Simulation summary

| Formula | Space group | System | Functional | Remark | Result |
|---|---|---|---|---|---|
| BaAu2Zn2 | P4/nmm | - | DFT-r2SCAN | - | nearest-neighbour Au–Zn distance 2.65 Å; nearest-neighbour Ba–Au distance 3.42 Å |
| ScZrO2 | R-3m | - | DFT-r2SCAN | - | incompressibility 154 GPa |
| Hf4O7(CO3) | P-1 | (0 0 1) face | DFT-r2SCAN | - | surface energy γ 0.42 J/m² |
| AuSnAs | C2 | (001) surface, ending in Sn over Au | r2SCAN+rVV10 | - | surface energy γ 1.13 J/m² |
| hexagonal Hf(0001) on a trigonal BaMg2Sb2(0001) substrate | - | - | r2SCAN+rVV10 | this method failed a lab check: work of separation | separation work 1.70 J/m² |
| Ac2GaAlO6 | Fm-3m | - | DFT-r2SCAN | - | E_hull 0.0 meV atom⁻¹; crystal binding energy relative to isolated atoms 6.33 eV per atom; density ρ 9.04 g/cm3; formation energy per atom including spin-orbit coupling -3.277 eV per atom |
| RhCuZn3 | Cmcm | - | DFT-r2SCAN | - | wavelength at the reflectance minimum 420 nm; reflectance at the dip minimum 41 % |
| VNi5 | Cmmm | uniaxial strain ε = +3% along [001] | DFT-PBEsol | - | volume per atom 10.7 A^3/atom |
| Sr5Ga4 | C2/m | - | DFT-r2SCAN | - | ρλ product along the least favorable axis 63.2 ×10⁻¹⁶ Ω m² |
| Cs2PuCl6 | P-3m1 | - | r2SCAN+U | - | net magnetic moment μ 0.44 μ_B/atom |
| Zr2Ir2SbAs | Pm | - | DFT-r2SCAN | - | b-axis electron effective mass 0.23 mₑ; electron effective mass me* at 7° to [10−1] 0.25 mₑ; electron effective mass me* at 7° to [101] 0.27 mₑ |
| ScAlCO | R-3m | 300 K | DFT-r2SCAN | - | lattice thermal conductivity κL 17 W/(m K); lattice contribution to thermal conductivity in the isotopically pure limit 17 W/(m K); lattice contribution to the thermal conductivity with 100 nm grains 9.4 W/(m K); phononic thermal diffusivity 6.7 mm²/s; heat capacity at constant volume (Cv) 2.54 MJ/(m³ K); heat-capacity-weighted anharmonic phonon linewidth as a percentage of frequency 1.7 |
| SrHg2F8 | I422 | - | DFT-r2SCAN | - | m*_DOS (electrons) 37 mₑ; NC (300 K) 5.7e+21 cm^-3; splitting between the lowest CB and the next like-spin CB 0.00 eV; density of states effective mass of holes 27 mₑ; valence-band effective DOS at 300 K 3.6e+21 cm^-3; energy offset ΔE to the next same-spin valence band 0.00 eV |
| hexagonal MnBi(10-10) on a cubic LiCl(100) substrate | - | - | r2SCAN+rVV10 | - | smallest cross-interface atomic separation 3.39 Å; interface dipole (ID) 0.14 eV |
| La2InGa3Al4 | Amm2 | -1.6% uniaxial strain along [001] | PBEsol+SOC | - | density of states within about 0.2 eV of the Fermi energy 0.517 states/eV per atom |
| RbMn6O12 | P-1 | - | DFT-r2SCAN | the magnetic order is undecided | maximum magnetic moment on an individual atom 3.05 μ_B; magnetisation μ0M 0.22 T; energy of the lowest non-ferromagnetic order relative to the ferromagnetic state -37 meV per magnetic atom |
| Cu7Ga | Fm-3m | - | DFT-r2SCAN | - | imaginary dielectric function ε2 (interband only) at 3 eV 10; imaginary dielectric function ε2 (interband only) at 5 eV 6.4 |
| orthorhombic CaSnO3 | - | - | a hybrid's calculation of manganese's light (HSE06 ΔSCF on r2SCAN+U's structure, scaled to measurement) | - | Mn²⁺ emission energy 2.043 eV |
| BaPdO3 | P6_3/mmc | (20-21) face | r2SCAN+rVV10 | perhaps lowered by a distortion | surface energy γ 1.13 J/m² |
| Ba2SnIn | Cm | under uniaxial strain of -4.5% in the [100] direction, other dimensions fixed | HLE17 | - | density of states within about 0.2 eV of the Fermi energy 0.706 states/eV per atom; mean Fermi speed 3.257 10⁵ m/s |
| SrSeO3 | P21/m | La on Sr's site | r2SCAN with HSE06 band edges | - | E(+/−) - E_VBM 3.58 eV; E_CBM - E(+/−) 1.56 eV |
| AgGaSiS4 | I-4 | - | DFT-r2SCAN | - | heat of formation -0.69 eV per atom |
| SrYSi4N7 | P6_3mc | - | DFT-r2SCAN | - | electron effective mass 0.49 mₑ |
| Cs2Se | Pnma | - | DFT-r2SCAN | - | modulus of rigidity (G) 5 GPa; Young's modulus 14 GPa |
| HfO2 | Pca21 | Mg on Hf's site next to interstitial H | PBE0 | the host may rearrange around Mg_Hf–H_i(+1); the host may rearrange around Mg_Hf(0) | pair binding energy (positive means attraction) for Mg_Hf[0] + H_i[+] → (Mg_Hf-H_i)[+] 0.68 eV |
| NiAlCrO4 | P4_1 | - | r2SCAN+U | - | 298 K rms displacement ⟨u_c²⟩^(1/2) of oxygen atoms 0.065 Å; r.m.s. amplitude of thermal vibration of O transverse to the c-axis at T = 298 K 0.066 Å |
| Mn(PF6)2 | P-1 | - | DFT-HSE06 | - | calculated direct band gap 7.36 eV |
| Sr3Ga2S6 | C2/c | - | DFT-r2SCAN | - | bulk modulus divided by modulus of rigidity 1.86; longitudinal sound velocity vL 4.33 km/s; transverse elastic wave velocity vt 2.42 km/s; Debye-averaged speed of sound 2.70 km/s; θD 275 K; minimum lattice thermal conductivity κ_min 0.60 W/(m K) |
| Zr2N | P42/mnm | - | SG4 | - | volume per atom 15.7 A^3/atom |
| Pd5Se | C2/m | (2 0 -1) face | DFT-r2SCAN | - | surface energy γ 1.02 J/m² |
| Ca2Cu3AgSn4 | P-4m2 | - | DFT-r2SCAN | - | EFG tensor eigenvalue Vzz for Ca 1.00 ×10²¹ V/m²; calcium electric field gradient (EFG) asymmetry parameter 0.01; absolute value of eQV_zz/h at the calcium nucleus 0.991 MHz; max. NQR freq. (Ca) 0.212 MHz; EFG tensor eigenvalue Vzz for Ag -0.68 ×10²¹ V/m²; silver electric field gradient (EFG) asymmetry parameter 0.00 |
| RbLi2ScSb2 | P-3m1 | - | r2SCAN+rVV10 | - | average Bader charge of Rb 0.73 e; average Bader charge of Li 0.85 e; average Bader charge of Sc 1.56 e; average Bader charge of Sb -1.99 e |